Computed values

[r²SCAN+U] Mo2O5 [C2/c, No. 15]: density = 5.58 g/cm³, energy above competing phases = 60 meV/atom, states at Fermi level = 0.18 per eV per atom
[DFT-HSE06] AgGaGeSe4 [I-4, No. 82]: calculated least direct gap = 2.29 eV; vs experiment: Ag0.5Ga0.5Ge0.5Se2 (alloy, I-42d): band gap 2.01 eV (UV-Vis diffuse reflectance)
[DFT-r2SCAN] AsHgK [P4/nmm, No. 129]: density = 6.20 g/cm³, energy above competing phases = 121 meV/atom, cohesive energy = 1.73 eV/atom, states at Fermi level = 0.17 per eV per atom
[r²SCAN+D4] F2HPS [P2_1/c, No. 14]: density = 2.08 g/cm³, energy above competing phases = 13 meV/atom
[DFT-r2SCAN] V2H [P-4m2]: density = 5.88 g/cm³, cohesive energy = 4.04 eV/atom, states at Fermi level = 0.69 per eV per atom
[DFT-PBE] C4LaMn4 [P4_2/n, No. 86]: energy of formation = -0.03 eV/atom
[DFT-r2SCAN] F9In2Lu [C2/c, No. 15] (remark: without LO-TO splitting): top optical phonon = 596 cm-1
[DFT-r2SCAN] AcAlO4Sr [Cmcm, No. 63] (remark: without LO-TO splitting): top optical phonon = 714 cm-1
[DFT (LDA)] 6H-CdI2 [P3m1, No. 156], 2D slab, 4-layer: cleavage energy = 0.13 J/m2
[DFT-PBEsol] GaO6Sr2Ta [I4/m, No. 87], -2% strain applied along the [001] axis (remark: without LO-TO splitting): top optical phonon = 856 cm-1
[PET-OMAD-S (machine-learned potential)] CdSe4Zn3 [Cm, No. 8]: bulk modulus = 58 GPa
[DFT-PBEsol] C2SiZr [R3m, No. 160]: volume = 13.1 Å³/atom
[DFT (LDA)] AuCs [Pm-3m, No. 221]: calculated band gap = 0.63 eV; vs experiment: optical gap 2.6 eV (CsCl type, 298 K)
[DFT-HSE06] B2K2O6Ti [R-3m, No. 166] (remark: without LO-TO splitting): top optical phonon = 1206 cm-1
[r²SCAN+rVV10] HgK2Se2 [Ibam, No. 72]: shear modulus = 8 GPa, Young's modulus = 21 GPa
[DFT-PBE] D022 Al3Ta [I4/mmm, No. 139], -3.6% biaxial strain parallel to (110): volume = 15.0 Å³/atom; vs experiment: unstrained Al3Ta (I4/mmm): volume 15.75 Å³/atom (293 K, diffraction)